Calculations on CaCoNi2Ga4 in R-3m with PBEsol+DMFT yield an electronic heat capacity coefficient γ of 13.256 mJ/(mol K²). Calculations on Ti2ZnSn in P4/mmm with PBEsol+DMFT yield an electronic heat capacity coefficient γ of 13.528 mJ/(mol K²). Calculations on SrFe2NAs in Cmcm with PBEsol+DMFT yield an electronic heat capacity coefficient γ of 18.075 mJ/(mol K²). Calculations on Zr3Mo2 in R-3m (same cell size and shape as Ti3Mo2) with PBEsol+DMFT yield an electronic heat capacity coefficient γ of 12.730 mJ/(mol K²). Calculations on Ta2IrCo3Ni2 in Cmmm with PBEsol+DMFT yield an electronic heat capacity coefficient γ of 38.608 mJ/(mol K²). Calculations on NbRh2Cu in P4/mmm with PBEsol+DMFT yield an electronic heat capacity coefficient γ of 2.304 mJ/(mol K²). Calculations on a film, in (100) orientation, of Rh4Ni5 (film thickness ~8 Å, {110}-oriented with respect to the parent cubic axes) with PBEsol+DMFT yield an electronic heat capacity coefficient γ of 101.52 mJ/(mol K²). Calculations on CaVNiAs2 in I-4m2 with PBEsol+DMFT yield an electronic heat capacity coefficient γ of 26.170 mJ/(mol K²). With PBEsol+DMFT, we obtain for VPd in Pmma an electronic heat capacity coefficient γ of 9.182 mJ/(mol K²). Calculations on Sc2Co2Al in Immm with PBEsol+DMFT yield an electronic heat capacity coefficient γ of 11.455 mJ/(mol K²). Calculations on Ni2AuAgSb4 in P2/m with PBEsol+DMFT yield an electronic heat capacity coefficient γ of 7.576 mJ/(mol K²). Calculations on CuNiIn3 in P3m1 with PBEsol+DMFT yield an electronic heat capacity coefficient γ of 2.845 mJ/(mol K²). With PBEsol+DMFT, we obtain for BaFeRhP2 in I-4m2 an electronic heat capacity coefficient γ of 5.580 mJ/(mol K²). With PBEsol+DMFT, we obtain for TiGaAl in P4/nmm (same cell size and shape as HfGaAl) an electronic heat capacity coefficient γ of 5.391 mJ/(mol K²). Calculations on TaNb2Si2 in P4/mbm with PBEsol+DMFT yield an electronic heat capacity coefficient γ of 8.425 mJ/(mol K²). Calculations on alpha-MoB2 (+1.5% isotropic strain within the (11-20) plane) with PBEsol+DMFT yield an electronic heat capacity coefficient γ of 4.275 mJ/(mol K²). Experiment gives unstrained MoB2 (phase not stated) a Sommerfeld coefficient of 3.39 mJ/(mol K²). With PBEsol+DMFT, we obtain for NbTaSi2C4 in P3m1 (-2.4% axial strain in the [11-20] direction) an electronic heat capacity coefficient γ of 7.264 mJ/(mol K²). Calculations on TaCo2 in Fd-3m with PBEsol+DMFT yield an electronic heat capacity coefficient γ of 17.520 mJ/(mol K²). Calculations on Cr4InGa in P4/nmm with PBEsol+DMFT yield an electronic heat capacity coefficient γ of 35.430 mJ/(mol K²). With PBEsol+DMFT, we obtain for Gd2CoAl4Si2 in I4/mmm an electronic heat capacity coefficient γ of 5.697 mJ/(mol K²). Calculations on LaNiO3 in Imma (-1.5% isotropic strain within the (001) plane) with PBEsol+DMFT yield an electronic heat capacity coefficient γ of 9.065 mJ/(mol K²). When LaNiO3 (R-3c) is measured, the Sommerfeld coefficient is 11.7 mJ/(mol K²) (on a single crystal). With PBEsol+DMFT, we obtain for Pd2AuBi4 in R-3m (external pressure of 3 GPa) an electronic heat capacity coefficient γ of 6.083 mJ/(mol K²). Calculations on TiPtTe4 in P2/m with PBEsol+DMFT yield an electronic heat capacity coefficient γ of 10.704 mJ/(mol K²). Calculations on VCo3S4 in P-43m with PBEsol+DMFT yield an electronic heat capacity coefficient γ of 14.336 mJ/(mol K²). With PBEsol+DMFT, we obtain for Co5Ni3 in Cmmm an electronic heat capacity coefficient γ of 164.56 mJ/(mol K²). With PBEsol+DMFT, we obtain for a (11-20)-oriented surface of TaCrB4 in P6/mmm (4.6 Å thin film) an electronic heat capacity coefficient γ of 5.556 mJ/(mol K²). With PBEsol+DMFT, we obtain for HfTaNbMo3 in Cmm2 an electronic heat capacity coefficient γ of 14.832 mJ/(mol K²). Calculations on Zr6CrSb2 in P-62m (-1% axial strain in the [1-100] direction) with PBEsol+DMFT yield an electronic heat capacity coefficient γ of 17.631 mJ/(mol K²). With PBEsol+DMFT, we obtain for Rh3Sn in P63/mmc an electronic heat capacity coefficient γ of 10.092 mJ/(mol K²). With PBEsol+DMFT, we obtain for Hf2NbZn in P4/mmm an electronic heat capacity coefficient γ of 10.556 mJ/(mol K²). With PBEsol+DMFT, we obtain for TiPtAl in P63/mmc an electronic heat capacity coefficient γ of 5.739 mJ/(mol K²). With PBEsol+DMFT, we obtain for TaNi2B2 in I4/mmm an electronic heat capacity coefficient γ of 8.675 mJ/(mol K²).